Simulation summary

When PtGeSe (P21/c, no. 14) is calculated with r²SCAN, the volume is 19.2 Å³ per atom. In experiments on PtGeSe (Pca21), the volume is 18.24 Å³/atom (diffraction).

We ran DFT-LDA on BaFeRhO6 (P312) (at 4.5 GPa) and found that its volume is 12.8 Å³ per atom.

When interstitial Cl in amorphous Ta2O5 (mean over sites, Fermi level at the valence band's top, against Cl2 molecules) is calculated with r²SCAN (remark: the same calculation in HSE06 failed its lab check; a learned potential made the glass), the formation energy (charge +1) is -0.53 eV, the formation energy (charge 0) is 1.15 eV and the formation energy (charge -1) is 1.96 eV.

When SnPb2SSe2 (P-3m1, no. 164) (ε_biax = -1% in the (10-10) plane) is calculated with PET-MAD-S 1.6 (machine-learned potential), the lowest optical phonon at the zone centre (negative if imaginary) is 35.81 cm⁻¹.

When Co2NiSi3P6 (C2) (-1.2% biaxial strain in the (010) plane) is calculated with r²SCAN, the lowest optical phonon at the zone centre (negative if imaginary) is 71.04 cm⁻¹.

We ran r²SCAN on Ho5Co4Si14 (P21/c) and found that its plasma frequency is 1.90 eV, its rms Fermi velocity is 2.74 ×10⁵ m/s, its resistivity times mean free path is 41.6 ×10⁻¹⁶ Ω m², its lowest plasma frequency is 0.94 eV, its highest plasma frequency is 2.25 eV and its resistivity times mean free path along best axis is 28.3 ×10⁻¹⁶ Ω m².

When Sc3Rh2Al (P4/mmm) is calculated with r²SCAN, the interband ε2 (3 eV) is 11 and the interband ε2 (5 eV) is 11.

We ran r2SCAN+rVV10 on BaSrAsBr (R3m) and found that its field gradient Vzz (Br) is -3.14 ×10²¹ V/m², its field gradient's asymmetry (Br) is 0.00, its quadrupole coupling size (Br) is 23.5 MHz and its highest NQR line (Br) is 11.7 MHz.